Reported measurements

Measurements on YB7Mo3 (Pnma, Z = 4, diffraction) yield a unit cell volume of 439.3 Å³.